trigonal TiTa2Se2S4 (P3m1, #156) / r2SCAN+rVV10 / cell volume per atom 21.1 Å^3/atom
cubic TiIrCu4 (F-43m, #216) / AM05 / cell volume per atom 12.2 Å^3/atom
orthorhombic Ba3Ag8 (Immm, #71) / r2SCAN / cell volume per atom 27.8 Å^3/atom
monoclinic FeRh6Al (C2/m, #12) / r2SCAN / cell volume per atom 13.6 Å^3/atom
rhombohedral In4Te2SeS (R3m, #160) / HSE06+D3(BJ) / cell volume per atom 30.0 Å^3/atom
rhombohedral LuNbO3 (R-3, #148) / r2SCAN / cell volume per atom 13.6 Å^3/atom
Ca2YbNbO6 (Pc) / r2SCAN / cell volume per atom 13.0 Å^3/atom
rhombohedral V2InN (R3m, #160) / PBEsol / cell volume per atom 12.7 Å^3/atom
orthorhombic Ti2VMoN2 (Imm2, #44) / r2SCAN+D3(BJ)+SOC / cell volume per atom 11.7 Å^3/atom
tetragonal Zn5Se4Te (I-4m2, #119), biaxial ε∥ = +1%, (100) plane / PBEsol / cell volume per atom 23.7 Å^3/atom
tetragonal YPt3Ge (P4mm, #99) / HSE06 / cell volume per atom 18.6 Å^3/atom
cubic FrRb2Sb (Fm-3m, #225) / r2SCAN+rVV10 / cell volume per atom 43.8 Å^3/atom
orthorhombic ScHf2Ag (Pmma, #51) / r2SCAN / cell volume per atom 21.2 Å^3/atom
tetragonal HgTh6Te5 (P4/mmm, #123), NM calculation / r2SCAN+rVV10 / cell volume per atom 28.3 Å^3/atom
monoclinic PbSn5Se6 (C2/m, #12) / r2SCAN / cell volume per atom 27.6 Å^3/atom
TbCo4B (P6/mmm) / r2SCAN / cell volume per atom 12.3 Å^3/atom
Nd3Ni13B2 (P6/mmm) / MS2 / cell volume per atom 12.8 Å^3/atom [experiment: volume 13.14 Å³/atom (diffraction)]
rhombohedral CaMg2Zn9 (R-3m, #166) / r2SCAN / cell volume per atom 16.5 Å^3/atom
rhombohedral Y2Sc3AgSe8 (R3m, #160) / r2SCAN / cell volume per atom 26.9 Å^3/atom
monoclinic La4NiAg (P2_1/m, #11) / r2SCAN / cell volume per atom 30.3 Å^3/atom
Hg2ZnSeTe2 (P3m1) / r2SCAN / cell volume per atom 31.2 Å^3/atom
Si13C (Imm2), at 15 GPa / MACE-MPA-0 (machine-learned potential) / cell volume per atom 16.5 Å^3/atom
Rh2PbAs (Pmc21) / HSE06 / cell volume per atom 17.8 Å^3/atom
monoclinic LiPaCl5 (C2/c, #15) / r2SCAN+rVV10 / cell volume per atom 29.8 Å^3/atom